## zinc cadmium oxide ZnCd₃O₄ (space group Pm-3m)
rSCAN results
remark: doubtful: it includes the strain energy of another functional's geometry
energy of mixing ΔE_mix (reference states: CdO and ZnO, both in space group Fm-3m): 81.31 meV atom⁻¹

## potassium lutetium sulfide (space group R-3m)
PET-OMAD-S (machine-learned potential) results
volume: 24.1 A^3/atom
observed: volume 24.61 Å³/atom (301 K, diffraction)

## LiYSi (space group P-62m)
PBE results
E_form: -0.62 eV/atom

## NbMoCo6 (space group P-6m2)
r2SCAN results
E_form: 0.06 eV/atom

## GdNiZnGa3 (space group Cmcm)
r²SCAN+rVV10 results
maximum atomic magnetic moment μ_max: 7.08 μ_B
magnetic polarization J: 0.00 T
abs(P(EF)): 0.0 %
energy of the lowest non-ferromagnetic order relative to the ferromagnetic state: -11 meV per magnetic atom

## HfRhSn (space group P-62m)
r2SCAN results
Rh d-band centre (occupied states only): -3.24 eV

## UMnCN (space group Pnma)
r²SCAN+rVV10 results
density: 11.42 g/cc
formation energy ΔEcp relative to the most competing phases: 59 meV atom⁻¹
cohesive energy Ec: 6.25 eV/atom
D(EF): 0.73 per eV per atom

## AgMnTeO₆ (space group C2)
PBE results
density: 5.73 g/cc
formation energy ΔEcp relative to the most competing phases: 17 meV atom⁻¹
cohesive energy Ec: 4.04 eV/atom
D(EF): 0.16 per eV per atom

## AcRu2C2 (space group Fddd), (111) surface
RPBE results
RPBE activation energy for CO dissociation from the gas phase: 0.14 eV
RPBE activation energy for CO* dissociation: 1.61 eV
RPBE transition-state energy for CO dissociation: 0.14 eV
adsorption energy of intact CO (RPBE): -1.46 eV
final-state energy EFS for CO dissociation (adjacent fragments, RPBE): -0.59 eV

## intermetallic GaSn (space group P6₃/mmc), (10-10) surface plane, 3.8 Å thin film
PBE results
average nearest-neighbor distance: 2.853 Å
geometric slab thickness excluding atomic radii: 2.094 Å
minimum nearest-neighbour distance: 2.853 Å

## La₄Cu₂O₄Se₃ (space group I4/mmm)
r²SCAN+rVV10 results
bulk modulus B: 83 GPa
G-modulus: 32 GPa
Young modulus: 86 GPa

## niobium lead selenide NbPb₄Se₂ (space group P3m1)
PBEsol results
calculated E_gap: 0.00 eV